First-principles data

At the HSE06 level, interstitial Mg (Mg_i) in sodalite-type Mg4P6N12S (remark: further charges may be stable) shows a (1+/2+) double donor level above the valence band of 4.57 eV, a (1+/2+) double donor level below the conduction band of 1.79 eV, a (0/1+) donor level above the valence band of 4.90 eV and a (0/1+) donor level below the conduction band of 1.45 eV.

According to r²SCAN+rVV10, C9H10ClF2NPd (space group P-1) has a size of the Cl NMR quadrupolar coupling C_Q of 21.7 MHz and a Cl NQR frequency ν_NQR (highest line) of 12.1 MHz.

At the r²SCAN level, Mg15ZnO16 (space group P4/mmm) shows an electron effective mass in the ab plane of 0.38 m₀ and a conduction-band effective mass along c of 0.39 m₀.

At the HSE06 with spin–orbit coupling level, BiGaRh2S6 (space group P21/m) shows a n_i(900 K) of 2.9e+16 per cm³.

According to r²SCAN, tetragonal KHF2 has an ω_max of 1701 1/cm, a frequency of the highest longitudinal optical (LO) mode at the Γ point of 1701 1/cm, an average phonon frequency of 476 1/cm, a Debye temperature Θ_D based on the mean phonon frequency ⟨ω⟩ of 913 K, a largest phonon DOS gap of 553 1/cm and an energy of zero-point lattice vibrations of 88.5 meV per atom.

At the PET-OMat-S+D3(BJ) (machine-learned potential) level, triclinic C6H6In2F2O4 (space group P-1, triclinic) (at 1 GPa) shows a cell volume per atom of 10 Å^3/atom.

According to r²SCAN with HSE06 band edges, Al on Si's site in RbBaScSi3O9 (space group P21/c) (site 4e at 0.25 0.75 0.82) (remark: further charges may be stable) has a ZPL energy for electron capture by the 0 charge state of 4.63 eV, a reorganization energy for electron capture by the q = 0 defect of 1.76 eV, an average phonon energy ⟨ħω⟩ for electron trapping at a defect of charge 0 of 59 meV, a classical ΔE_b for nonradiative electron capture at charge 0 of 1.17 eV, a luminescence band maximum for radiative capture of an electron by the defect with charge 0 of 2.87 eV and a photoluminescence linewidth at 300 K for recombination of a conduction-band electron with the defect in charge state 0 of 0.84 eV.

According to r²SCAN+U, triclinic V2O3 (vanadium oxide) (space group P1, triclinic) has an elastic constant C44 of 82.0 GPa, an elastic constant C55 of 59.0 GPa, an elastic constant C66 of 92.0 GPa, an elastic constant C14 of 5.8 GPa, an elastic constant C15 of -1.4 GPa and an elastic constant C16 of 3.4 GPa.

At the r²SCAN level, hexagonal MoN2 (molybdenum nitride) (space group P-6m2, hexagonal) (remark: without LO-TO splitting) shows a maximum zone-center phonon frequency (no LO-TO splitting) of 1084 1/cm.

According to r²SCAN+U, MnRhO4 (space group P21/c) has a Fermi-level DOS projected onto Mn 3d orbitals (per eV per Mn atom) of 0.039, a Fermi-level DOS projected onto Rh 4d orbitals (per eV per Rh atom) of 0.31 and a Fermi-level DOS projected onto O 2p orbitals (per eV per O atom) of 0.079.

Experiment gives BaI2 (Pnma) a volume of 42.18 Å³/atom (diffraction). According to HSE06, orthorhombic BaI2 (barium iodide) (space group Pnnm, orthorhombic) has a cell volume per atom of 55 Å^3/atom.

At the r²SCAN level, α-ThSi2-type AmSi2 shows a perceptual lightness L* of 79, a CIELAB a* of -2, a CIELAB b* (+ yellow, − blue) of 5 and a C*_ab of 5.

According to HSE06, monoclinic O8 P2 Si1 Sn1 (space group C2/m, monoclinic) has a calculated bandgap of 5.6 eV.

At the r²SCAN with spin–orbit coupling level, Ag2HgSnSe4 (space group Pmn21) (remark: The undoped crystal's own electrons and holes change the coefficient by 10 μV/K or more up to 10¹⁹ per cm³ at 300 K, up to 10²⁰ at 600 K and up to 10²⁰ at 900 K, and the second set's often at heavier doping and lower temperature too. Those values, of which some even have their sign reversed, hang on the gap, and on giving electrons and holes the same relaxation time. r2SCAN usually makes a gap too narrow. HSE06 gives these bands a gap of 0.41 eV) shows an undoped electrical conductivity over relaxation time along the a axis at 300 K of 1.1 ×10¹⁸ per Ω m s, an undoped electrical conductivity over relaxation time along the a axis at 600 K of 2.3 ×10¹⁸ per Ω m s, an undoped electrical conductivity over relaxation time along the a axis at 900 K of 3.9 ×10¹⁸ per Ω m s, an intrinsic σ/τ along b at 300 K of 0.41 ×10¹⁸ per Ω m s, an intrinsic σ/τ along b at 600 K of 1.3 ×10¹⁸ per Ω m s and an intrinsic σ/τ along b at 900 K of 2.5 ×10¹⁸ per Ω m s.

At the r²SCAN with HSE06 band edges level, a H interstitial defect (H_i) in celestine (SrSO4) shows a (1-/1+) transition level above the valence band of 4.23 eV and a (1-/1+) transition level below the conduction band of 3.87 eV.

At the r²SCAN with HSE06 band edges level, AlGaN2(0001) covered by YAs (remark: this method failed its lab check) shows an electron Schottky barrier of 1.21 eV and a hole Schottky barrier of 2.98 eV.

At the r²SCAN level, tetragonal Ge1 O2 (space group I-4m2, tetragonal) (at T = 300 K) shows an isochoric heat capacity per unit volume of 1.69 MJ/(m³ K).

At the r²SCAN+rVV10 level, monoclinic K3Ce2TiS6 (potassium cerium titanium sulfide) (space group C2/m, monoclinic) shows a ΔE_hull of 56 meV per atom, an atomization energy per atom of 4.82 eV atom⁻¹ and a D_calc of 3.43 g cm⁻³.

According to r²SCAN, tetragonal Li3AmO4 (lithium americium oxide) (space group I4/mmm, tetragonal) has an average Li Bader charge of 0.90 e, an average Am Bader charge of 2.37 e and an average O Bader charge of -1.27 e.

At the r²SCAN+U level, cubic perovskite KMnF3 (space group Pm-3m, cubic) shows an average K Bader charge of 0.90 e, an average Mn Bader charge of 1.64 e and an average F Bader charge of -0.85 e.

At the r²SCAN+rVV10 level, monoclinic Rb2Cu2HgCl6 (rubidium copper mercury chloride) (space group C2/m, monoclinic) shows a ΔE_hull of 43 meV per atom, an atomization energy per atom of 2.98 eV atom⁻¹, a D_calc of 4.05 g cm⁻³ and a spin-orbit-corrected formation energy per atom of -1.286 eV atom⁻¹.

At the r²SCAN+U level, CsK2Mn3(P2O7)2Cl (space group P2/c) shows a Cs 5p PDOS per atom integrated over occupied states of 6.0, an occupied Cs 5p band centre relative to the VBM of -7.37 eV, a K 3p PDOS per atom integrated over occupied states of 6.0, an occupied K 3p band centre relative to the VBM of -11.81 eV, a Mn 3d PDOS per atom integrated over occupied states of 5.2 and an occupied Mn 3d band centre relative to the VBM of -2.10 eV.

At the r²SCAN level, orthorhombic SrNpO3 (strontium neptunium oxide) (space group Imma, orthorhombic) shows an electron DOS mass m_de of 4.6 m₀, a CB effective density of states at 300 K of 2.4e+20 per cm³, an energy of the next same-spin conduction band above the lowest conduction band of 0.00 eV, a hole effective mass m_p* of 5.5 m₀, a density-of-states mass m_d* for holes of 14 m₀ and an effective density of states in the valence band at 300 K of 1.3e+21 per cm³.

According to r²SCAN, hexagonal As1 C1 Nb1 V1 (space group P63mc, hexagonal) has an interband contribution to ε_2 at 3 eV of 12 and an interband contribution to ε_2 at 5 eV of 12.

According to BEEF-vdW, cubic intermetallic TiNbMoRu (space group F-43m, cubic) has a DOS within ~0.2 eV of E_F of 0.807 states/eV per atom and a mean Fermi velocity ⟨v_F⟩ of 3.940 10⁵ m/s.

According to r²SCAN+rVV10, TaN(10-11) (P-62m)/Pd7Se2(10-1) (P21/c) has a work of separation W_sep of 3.00 J m-2, a shortest interfacial contact distance of 2.07 angstrom and a work function of TaN minus that of Pd7Se2 of -0.98 eV.

At the PET-OMat-S (machine-learned potential) level, tetragonal La2MgZnN (lanthanum magnesium zinc nitride) (space group P4/mmm, tetragonal) shows a formation energy per atom of -0.6 eV atom⁻¹.

According to HSE06 with spin–orbit coupling, conduction electrons in orthorhombic KSCN has a thermopower at 900 K for a doping level of 1e+18 cm⁻³ of -711 uV/K, a thermopower at 900 K for a doping level of 1e+19 cm⁻³ of -513 uV/K, a thermopower at 900 K for a doping level of 1e+20 cm⁻³ of -317 uV/K and a thermopower at 900 K for a doping level of 1e+21 cm⁻³ of -137 uV/K.

At the HSE06 level, orthorhombic Ba2 Ca1 O15 Sr2 Ti5 (space group Amm2, orthorhombic) shows a formation energy per atom of -3.2 eV atom⁻¹.

According to r²SCAN, the (100) surface of Pd4AuB (space group C2/m) has a work function Φ of 4.4 eV.

According to evGW0@r²SCAN, tetragonal CH4N2Se (space group P4/nmm, tetragonal) (at 2 GPa) has a calculated bandgap of 6.7 eV.

At the r²SCAN level, α-Ga2O3(0001) covered by LaNi5 shows an interfacial energy per unit area (γ_int) of -1.70 J m-2.